Calculated properties

SnMn in P6₃/mmc, No. 194 / r2SCAN (remark: the magnetic order is undecided) / maximum on-site magnetic moment 3.61 μB / saturation magnetic polarisation Js 0.91 T / absolute value of the spin polarization at EF 4 % / magnetic energy difference ΔE = E_other − EFM (lowest-energy other order) 0.0 meV per magnetic atom
cubic K2SiF6 in Fm-3m, at 3 GPa / PET-OMAD-S (machine-learned potential) / V/N 13.2 A^3/atom; vs experiment: K2SiF6 (Fm-3m) at ambient pressure: volume 14.47 Å³/atom (diffraction)
Pt₂ZrSe₃Te₃ in Cm, No. 8, sheet, 2-layer stack / r²SCAN+D3(BJ) / cleavage energy Ecl 0.43 J/m2
Co₃Li₅O₈ in C2/m, No. 12 / r²SCAN+U / mass density 4.46 g cm⁻³ / energy above the lowest-energy combination of other phases 13 meV per atom
BaBOF₃ in Cc, No. 9 / a learned potential, harmonic, on a structure that the potential relaxed and DFT didn't / lowest Γ-point optical phonon frequency from a machine-learned potential (negative if imaginary) 52 cm-1 / highest Γ-point phonon frequency without LO-TO splitting (machine-learning potential) 1266 cm-1 / lowest cell-doubling zone-boundary phonon frequency (MLIP, imaginary modes shown as negative) 32 cm-1 / frequency of the most unstable phonon mode with a machine-learned interatomic potential (negative, or 0 if all modes are stable) 0 cm-1 / highest phonon wavenumber calculated with a machine-learning force field 1275 cm-1 / mean phonon frequency ⟨ω⟩ (MLIP) 421 cm-1
delafossite CrCuO₂ / r2SCAN / G-modulus 60 GPa / elastic modulus 161 GPa
niccolite (NiAs), +1.5% [0001] uniaxial strain / PBE / electronic DOS in a window of about ±0.2 eV centered on the Fermi energy 0.522 states/eV per atom / ⟨vF⟩ 6.022 10⁵ m/s
W₃Nb₅Li₅O₂₄ in P1, No. 1 / r2SCAN / formation enthalpy -2.63 eV/atom
NiNp₂C₂ in I4/mmm, No. 139 / r2SCAN / mass density 12.13 g cm⁻³ / energy above the lowest-energy combination of other phases 43 meV per atom / cohesive energy per atom 5.98 eV/atom / DOS at the Fermi level 0.54 per eV per atom
TlPO₄ in Cmcm, No. 63 / r²SCAN+rVV10 / V/N 12.9 A^3/atom; vs experiment: volume 12.73 Å³/atom (diffraction)
ordered Na₀.₅Li₀.₅NO₃ in R-3, No. 148, element: Li / a learned potential, harmonic, on a structure that the potential relaxed and DFT didn't / lowest Γ-point optical phonon frequency from a machine-learned potential (negative if imaginary) 68 cm-1 / highest Γ-point phonon frequency without LO-TO splitting (machine-learning potential) 1504 cm-1 / lowest cell-doubling zone-boundary phonon frequency (MLIP, imaginary modes shown as negative) 59 cm-1 / frequency of the most unstable phonon mode with a machine-learned interatomic potential (negative, or 0 if all modes are stable) 0 cm-1 / highest phonon wavenumber calculated with a machine-learning force field 1535 cm-1 / mean phonon frequency ⟨ω⟩ (MLIP) 535 cm-1
ilmenite-type MnGeO₃ / r²SCAN+U / maximum on-site magnetic moment 4.16 μB / saturation magnetic polarisation Js 0.00 T / magnetic energy difference ΔE = E_other − EFM (lowest-energy other order) -41 meV per magnetic atom; vs experiment: ordered moment 4.6 μB (for Mn, 4.2 K, time-of-flight neutron powder diffraction)
CaTiN2 in Pmmn, start: r²SCAN / GW (G₀W₀@r²SCAN) / calculated energy band gap 1.98 eV
U₄C₂N in R-3m, No. 166 / r2SCAN / mass density 15.00 g cm⁻³ / cohesive energy per atom 6.59 eV/atom / DOS at the Fermi level 1.105 per eV per atom
Al₃NP₂ in P3m1, No. 156, +1.6% isotropic strain within the (11-20) plane / r2SCAN / calculated minimum direct energy gap 0.312 eV
ScBiS₃ in Pnma, No. 62 / HSE06 / calculated direct band gap 2.68 eV